Simulation summary

We ran DFT-r2SCAN on orthorhombic TlOF [#57] and found that its mass density is 9.49 g/cm^3, its energy of cohesion is 3.28 eV atom⁻¹ and its density of states at the Fermi energy is 0.02 per eV per atom. Experimentally, TlOF (cubic, I213) has a density of 9.9 g/cm³. When cubic LuH2 [#225] (lattice parameters set to LaH2 values) is calculated with DFT-PBEsol, the Debye temperature from elastic wave velocities is 264.5 K. We ran r2SCAN+D4 on monoclinic ZrCl4 [#12] and found that its minimum optical vibrational frequency is 50 cm-1, its highest Γ-point phonon frequency including LO–TO splitting is 419 cm-1, its total hyperbolic bandwidth is 189 cm-1 and its ω_min of the polar optical modes is 76 cm-1. We ran DFT-r2SCAN on orthorhombic LaTa3O6 [#71] and found that its mass density is 10.18 g/cm^3, its energy of cohesion is 7.36 eV atom⁻¹ and its density of states at the Fermi energy is 0.247 per eV per atom. When hexagonal ScRuP [#189] is calculated with DFT-r2SCAN, the fraction of incident solar radiation absorbed by a flat surface is 48 %, the plasmonic quality factor −ε1/ε2 at 450 nm is 0.00, the reflectance at 450 nm is 47 % and the polarization-dependent reflectance difference (450 nm) is 8 points. We ran r2SCAN+D4 on 1T-GeTe2 and found that its net spin moment is 0.00 μ_B/atom. We ran isotropic Eliashberg theory in PBEsol on orthorhombic HfTaTc [#63] and found that its superconducting Tc within the isotropic approximation to Eliashberg theory is 0.8 K. When tetragonal LiFeO2 [#96] is calculated with r2SCAN+U, the maximum altermagnetic spin splitting is 0.18 eV and the energy by which the lowest altermagnetic ordering is favored over its best non-AM competitor is 57.9 meV per magnetic atom. We ran LAK on YInGaN3 [C2/m] (at 6 GPa) and found that its CBM effective mass is 0.18 mₑ. We ran r2SCAN+rVV10 on Rb2CaSnPo4 [Cmc21] and found that its E_form is -0.90 eV atom⁻¹. We ran DFT (LDA) on body-centered cubic Na (at p = 2 GPa) and found that its elastic stiffness c44 is 9.81 GPa and its ν_VRH is 0.373. Experimentally, Na (Im-3m) at ambient pressure has a C44 of 4.19 GPa (single crystal, 299 K, low reliability). Experimentally, Na (bcc, Im-3m) at ambient pressure has a Poisson's ratio of 0.342. We ran DFT-PBEsol on hexagonal MoC2 [#191] (lattice parameters set to MoB2 values) and found that its basal-plane ρλ is 3.264 10⁻¹⁶ Ω m² and its (ρλ)_c is 3.997 10⁻¹⁶ Ω m². When Li2CuSb [F-43m] (-1% uniaxial strain along [111]) is calculated with PET-OMat-S (machine-learned potential), the strain energy is 0.593 meV/atom and the σ_uniaxial (tensile > 0) is -1.226 GPa. When tetragonal ordered W0.75Mo0.25O3 [#107] (under uniaxial strain of -2.4% in the [110] direction) is calculated with DFT-PBEsol, the strain energy is 5.605 meV/atom and the σ_uniaxial (tensile > 0) is -5.211 GPa. We ran r2SCAN+D4 with independent particles and r2SCAN+D4's gap, where absorption reaches 1 per μm on trigonal LuZnCCl [#164] (remark: by direct transitions alone, 0.42 eV above the indirect gap) and found that its photon energy at α = 1 × 10⁴ cm⁻¹ is 2.57 eV. We ran DFT-r2SCAN on orthorhombic RbAcHgTe3 [#63] and found that its net spin moment is 0.00 μ_B/atom. We ran DFT-r2SCAN on tetragonal CaGaO [#129] (remark: doubtful) and found that its average DOS within approximately ±0.2 eV of the Fermi level is 0.156 states/eV per atom and its (ρλ)_c is 423.4 10⁻¹⁶ Ω m². When L12 Zr3Al is calculated with DFT-r2SCAN, the electron-phonon resistivity at 300 K is 36.5 μΩ·cm. In experiments on it, the resistivity is 93 μΩ cm (293 K). When LiVPO4 [P4122] is calculated with harmonic phonons (r2SCAN+U, with PBEsol+U's Born charges), the r2SCAN+U frequency of the lowest zone-center optical mode (imaginary reported as negative) is 154 cm-1, the r2SCAN+U maximum zone-center phonon frequency without the nonanalytic correction is 1045 cm-1, the lowest phonon frequency at cell-doubling wave vectors (r2SCAN+U, negative if imaginary) is 92 cm-1, the largest imaginary phonon frequency (r2SCAN+U, reported as negative, 0 if none) is 0 cm-1, the upper limit of the r²SCAN+U phonon spectrum is 1126 cm-1 and the average phonon frequency (r2SCAN+U) is 479 cm-1. We ran DFT-r2SCAN on CoPd [P4/mmm] and found that its maximum magnetic moment on an individual atom is 2.17 Bohr magnetons, its spontaneous magnetization is 1.06 T, its magnitude of the spin polarisation P at the Fermi energy is 64 % and its energy by which FM order is favored over the best competing order is 72 meV per magnetic atom. Measurements on CoPd (phase not stated) find an ordered moment of 1.97 μB (for Co, neutron diffraction). Measurements on CoPd (Fm-3m) find a saturation moment per atom of 1.16 μB (extrapolated to 0 K and infinite field, magnetic induction). When CaAuBi [F-43m] is calculated with r2SCAN+D3(BJ), the volume is 27.0 Å3/atom. When it is measured, the volume is 26.80 Å³/atom (diffraction). When Li3PdSi [R3m] is calculated with DFT-r2SCAN, the E_form is -0.48 eV atom⁻¹. When rhombohedral Ta3W3Al2 [#155] is calculated with rev-vdW-DF2, the average DOS within approximately ±0.2 eV of the Fermi level is 0.848 states/eV per atom. We ran DFT-r2SCAN on CaAuCd [Pnma] and found that its E_form is -0.67 eV atom⁻¹. When fcc Al is calculated with DFT-PBEsol, the volume is 16.2 Å3/atom. Measurements on it find a volume of 16.60 Å³/atom (diffraction). We ran DFT (LDA) on antifluorite Na2Se (under biaxial strain of +1% in the (110) plane) and found that its strain energy is 0.878 meV/atom and its mean in-plane stress (negative in compression) is 0.555 GPa. When hexagonal AgBr [#194] is calculated with DFT-r2SCAN, the net spin moment is 0.00 μ_B/atom. When tetragonal Fe2Co2N [#123] is calculated with DFT-r2SCAN, the average DOS within approximately ±0.4 eV of the Fermi level is 0.730 states/eV per atom, the spin polarisation near the Fermi level is -73.75 % and the maximum spin magnetic moment on a single atom is 2.756 Bohr magnetons. We ran PET-OMAD-S (machine-learned potential) on tetragonal Al4NAs3 [#121] and found that its direction-averaged lattice contribution to the thermal conductivity at 300 K is 27.66 W m⁻¹ K⁻¹, its in-plane (⊥ c) lattice thermal conductivity at 300 K is 28.87 W m⁻¹ K⁻¹, its phonon thermal conductivity along the c-axis at 300 K is 25.24 W m⁻¹ K⁻¹ and its isotropic average of the lattice thermal conductivity tensor at 300 K in the absence of isotopic disorder is 27.66 W m⁻¹ K⁻¹. We ran DFT-r2SCAN on MgPd2Sn2 [Pmmn] and found that its E_form is -0.55 eV atom⁻¹. When tetragonal CeOCl [#129] is calculated with DFT-r2SCAN, the mass density is 5.57 g/cm^3, the ΔE vs. competing phases is -192 meV/atom and the energy of cohesion is 6.13 eV atom⁻¹. In experiments on it, the density is 5.5 g/cm³ (tetragonal). When A7 Sb (under biaxial strain of -1% in the (0001) plane) is calculated with DFT-PBEsol, the volume is 29.5 Å3/atom. As measured, unstrained Sb (R-3m) has a volume of 30.20 Å³/atom (diffraction).